Computed values

r2SCAN meta-GGA run on MgTiN2 (R-3m) finished: magnetic moment = 0.0 Bohr magnetons per atom
optB88-vdW run on gamma-TiAl (P4/mmm), +3% biaxial strain in the (001) plane (remark: doubtful) finished: ΔE vs. the undeformed cell = 13.25 meV per atom
GW (G₀W₀@r2SCAN) run on monoclinic NbOBrCl (C2), start: r²SCAN finished: calculated energy gap = 2.2 eV
r2SCAN+rVV10 run on rhombohedral Sc₂CBr₂ (R3̄m) finished: lowest optical phonon frequency ω_opt(Γ) = 84 cm^-1, ω_max(Γ) with LO–TO splitting = 610 cm^-1, mean polar phonon frequency = 193 cm^-1
r2SCAN meta-GGA run on trigonal PdTeSe (P3m1) finished: atomic volume = 23 Å^3/atom
r2SCAN+rVV10 run on KLi4Sb4 (Immm) finished: transport spin polarisation P_t (negative for minority spin) = 0.0 %
DFT (PBE) run on CsCl-type HoRh finished: bulk modulus B_0 = 114 GPa
DFT (PBEsol) run on monoclinic HfTiW₂N₄O₄ (Cm) finished: harmonic average of the effective mass of holes over crystal directions = 1.779 m₀
r2SCAN meta-GGA run on ScVW2B6 (Amm2) finished: magnetic moment = 0.0 Bohr magnetons per atom
r2SCAN meta-GGA run on trigonal TlAlMo₂O₈ (P3̄m1) finished: formation energy = -2.3 eV per atom
r2SCAN meta-GGA run on tetragonal SrRu₂P₂ (I4/mmm) finished: shear modulus = 54 GPa, modulus of elasticity = 136 GPa
BLYP run on tetragonal TiSiC₂ (P4̄m2) finished: harmonic average of the effective mass of holes over crystal directions = 1.285 m₀
r2SCAN+D3(BJ) run on wurtzite ZnO (P6₃mc) (remark: doubtful: it includes the strain energy of another functional's geometry) finished: formation energy = -1.6 eV per atom; vs expt.: formation enthalpy -348 kJ/mol (298 K)
PET-MAD-S 1.6 (machine-learned potential) run on tetragonal NbAlC (P4/nmm) finished: atomic volume = 13 Å^3/atom
r2SCAN+rVV10 run on monoclinic Cs₂Ba₃I₈ (C2) finished: D_calc = 4.34 g cm⁻³, atomisation energy per atom = 3.48 eV per atom
r2SCAN+U run on orthorhombic LiVSi₂O₆ (Pbcn) finished: D_calc = 3.36 g cm⁻³, energy above the lowest-energy combination of other phases = -13 meV per atom
r2SCAN meta-GGA run on orthorhombic MgPdIn (Pnma) finished: formation energy = -0.5 eV per atom
DFT-LDA run on half-Heusler TiPdGe finished: atomic volume = 17 Å^3/atom; vs expt.: TiPdGe (P-62m): volume 15.52 Å³/atom (293 K, diffraction)
r2SCAN meta-GGA run on KHg3 (Fm-3m), no spin finished: D_calc = 9.02 g cm⁻³, atomisation energy per atom = 0.79 eV per atom, density of states at the Fermi level = 0.39 per eV per atom
HSE06 hybrid DFT run on rhombohedral InGaN₂ (R3̄m) finished: calculated minimum direct band gap = 1.871 eV; vs expt.: In0.5Ga0.5N (alloy, wurtzite, P63mc): band gap 1.75 eV (film, 295 K, optical absorption)
r2SCAN+U run on monoclinic Rb₂CuNiF₆ (C2) finished: atomic volume = 14 Å^3/atom
r2SCAN meta-GGA run on tetragonal Ti₂RhSb₃ (P4̄m2) finished: magnetic moment = 0.0 Bohr magnetons per atom
r2SCAN meta-GGA run on triclinic Pb₂HgBr₆ (P1̄) finished: electron density-of-states effective mass = 1.00 m₀, electron effective mass in the lightest direction = 0.70 m₀, largest principal value of the conduction-band effective mass tensor = 2.42 m₀, splitting between the lowest and next conduction bands at the conduction band minimum = 1.13 eV, DOS effective mass m_d* for holes = 2.46 m₀, hole effective mass in the lightest direction = 0.89 m₀
DFT (PBEsol) run on trigonal CaHgZnTe₃ (P3m1) finished: D_calc = 5.508 g cm⁻³, avg. NN distance r_NN = 2.762 Å, a = 4.529 Å, c = 11.69 Å, mean Ca-site bond distance (CN = 4) = 2.989 Å
r2SCAN, from the optical spectrum run on SrCa3Pt (Amm2) finished: conduction-electron plasma energy = 2.84 eV
RPBE run on cubic ReO₃ (remark: without LO-TO splitting) finished: highest Γ-point phonon frequency = 667 cm^-1
revTPSS run on hexagonal ZrBeSi (P6₃/mmc), ε_biax = +1.5% in the (101̄0) plane finished: ΔE vs. the undeformed cell = 6.177 meV per atom, average in-plane stress (tensile positive) = 4.604 GPa
DFT-LDA run on calcite CaCO3 (R-3c), -1.5% uniaxial strain along [0001] finished: m_e* = 1.63 m₀
DFT (PBE) run on L12 ScPt₃ (Pm3̄m), +3% uniaxial deformation along [001] finished: N(E) within ~0.2 eV of E_F = 0.682 states/eV per atom, average Fermi velocity = 3.866 10⁵ m/s
r2SCAN meta-GGA run on YSbF6 (Pm) finished: hydrostatic piezoelectric charge coefficient = 11.3 pC/N, largest shear component of the piezoelectric tensor d_ij = 43.5 pC/N, largest squared coupling factor of the thickness-shear mode = 15.2 %
r2SCAN meta-GGA run on ZrZnGe (I4/mmm) finished: ρ(300 K) for 8 nm × 8 nm wire from r2SCAN = 43.1 uOhm cm
r2SCAN+rVV10 run on rhombohedral KScO₂ (R3̄m) finished: D_calc = 3.57 g cm⁻³, atomisation energy per atom = 5.80 eV per atom; vs expt.: density 3.46 g/cm³ (α-NaFeO2 type, powder)